At the DFT (r2SCAN) level, PdPt (space group I41/amd) shows a net magnetic moment of 0.47 μB/atom.

According to r2SCAN+rVV10, C₄H₆CuO₆ (space group P2₁/c) has a net magnetic moment of 0.06 μB/atom.

According to DFT (LDA), CrLiRb₂H₆ (space group P3̄m1) has a net magnetic moment of 0.30 μB/atom.

At the r2SCAN+rVV10 level, Na3Sc4NbO6N2 (space group R-3m) shows a net magnetic moment of 0.00 μB/atom.

According to DFT (r2SCAN), MoLiN₂ (space group R3m) (remark: the magnetic order is undecided) has a net magnetic moment of 0.08 μB/atom.

According to r2SCAN+U+rVV10, EuFe2Br8 (space group C2/m) has a net magnetic moment of 0.00 μB/atom.

At the DFT (r2SCAN) level, BaSO₄ (space group I4₁/amd) shows a net magnetic moment of 0.00 μB/atom.

According to vdW-DF, ReHfSe₃Te (space group P3m1) has a net magnetic moment of 0.16 μB/atom.

At the r2SCAN+rVV10 level, MgCe₃Rb₃S₈ (space group R3̄m) shows a net magnetic moment of 0.07 μB/atom.

Experiment gives Pd2MnSn (Fm-3m) a saturation moment per atom of 1.058 μB (saturation magnetisation). According to DFT (r2SCAN), Pd2MnSn (space group Fm-3m) has a net magnetic moment of 1.09 μB/atom.

According to r2SCAN+U, VIn₂F₄ (space group Pbam) has a net magnetic moment of 0.00 μB/atom.

According to DFT (r2SCAN), CuLi₅O₃ (space group Cccm) has a net magnetic moment of 0.00 μB/atom.

According to DFT-PBEsol, LaSm3N4 (space group Pm-3m) has a net magnetic moment of 1.88 μB/atom.

At the DFT (r2SCAN) level, Zn₆VTi (space group P6̄m2) shows a net magnetic moment of 0.00 μB/atom.

According to optB86b-vdW, CeB6 (space group Pm-3m) has a net magnetic moment of 0.11 μB/atom.

According to r2SCAN+rVV10, CoAg₂Ge₂Te₅ (space group Pca2₁) (remark: the magnetic order is undecided) has a net magnetic moment of 0.10 μB/atom.

According to DFT (r2SCAN), CeNaRb₂F₈ (space group I4̄m2) has a net magnetic moment of 0.08 μB/atom.

At the PBEsol+SOC level, MnBO₃ (space group R3̄c) shows a net magnetic moment of 0.80 μB/atom.

According to DFT (r2SCAN), Rh₅CoV₆ (space group Immm) has a net magnetic moment of 0.07 μB/atom.

According to DFT (r2SCAN), Pd₉Mn₂Hf (space group P4/mmm) has a net magnetic moment of 0.00 μB/atom.

At the DFT (r2SCAN) level, Pd₂₄Co₇As (space group Pm3̄m) shows a net magnetic moment of 0.69 μB/atom.

At the r2SCAN+rVV10 level, FeSb₂Se₄ (space group C2/m) shows a net magnetic moment of 0.00 μB/atom.

According to r2SCAN+U, V₂HfPbO₈ (space group P1̄) has a net magnetic moment of 0.00 μB/atom.

In the lab, Cu2UGe2 (I4/mmm) shows a saturation moment per atom of 0.176 μB. According to BEEF-vdW, Cu₂UGe₂ (space group I4/mmm) has a net magnetic moment of 0.54 μB/atom.

According to DFT (r2SCAN), AgCo4MnSe8 (space group F-43m) has a net magnetic moment of 0.29 μB/atom.

At the DFT (r2SCAN) level, RuKCsI₆ (space group R3̄m) ((2+2) SL) shows a net magnetic moment of 0.22 μB/atom.

According to r2SCAN+U, NiTe₄O₁₂ (space group P1) has a net magnetic moment of 0.12 μB/atom.

According to hybrid DFT (HSE06), PtCo₃N (space group Pm3̄m) (+1% equibiaxial strain in (001)) has a net magnetic moment of 1.23 μB/atom.

At the r2SCAN+rVV10 level, PtCs₂O₂ (space group I4/mmm) shows a net magnetic moment of 0.00 μB/atom.

At the r2SCAN+rVV10 level, YSi₃ (space group R3̄m) shows a net magnetic moment of 0.00 μB/atom.

At the DFT (r2SCAN) level, CaBaGe (space group Pnma) shows a net magnetic moment of 0.00 μB/atom.

At the DFT (r2SCAN) level, SnZnCdTe₄ (space group I4̄) shows a net magnetic moment of 0.00 μB/atom.